YAu8Ga2 [C2/m] by r2SCAN -> volume 18.5 A^3/atom
Ba2AcLaO4I2 [Pm], ordered Amm2 structure with 71% unlike-atom pairs by HSE06 -> volume 27.3 A^3/atom
Ni3Au2AgGe2 [Amm2] by PBEsol -> volume 14.3 A^3/atom
Sn5O6 [P21/c] by r2SCAN -> volume 18.0 A^3/atom
BaSr3Zn2 [P4mm], +2% uniaxial strain along [001] by SevenNet-0 (machine-learned potential) -> volume 40.4 A^3/atom
Li2ZrP2 [P-3m1] by r2SCAN -> volume 17.1 A^3/atom
Ba2Pt3AgGe4 [P-4m2] by r2SCAN -> volume 21.3 A^3/atom
NaAl11O17 [R3m] by r2SCAN -> volume 10.6 A^3/atom [observed: NaAl11O17 (P63/mmc): volume 10.53 Å³/atom (diffraction)]
CrTiO3 [R3c] by r2SCAN+U -> volume 10.2 A^3/atom
Cs3Sb2I9 [P-3m1] by revPBE -> volume 56.3 A^3/atom [observed: volume 46.04 Å³/atom (diffraction)]
TbRhSi3 [I4mm] by r2SCAN -> volume 16.9 A^3/atom
NiPt4 [C2/m] by EAM (force field) -> volume 14.2 A^3/atom
Pb5S4Se [I4/mmm] by r2SCAN+rVV10 -> volume 26.8 A^3/atom
Ca8Zn2Sn [Imm2] by r2SCAN -> volume 32.0 A^3/atom
Ni2Si3 [P6_3/mmc] by HSE06 -> volume 12.8 A^3/atom
C10H10CoN12O2 [P2_1/c] by r2SCAN+rVV10 -> volume 9.6 A^3/atom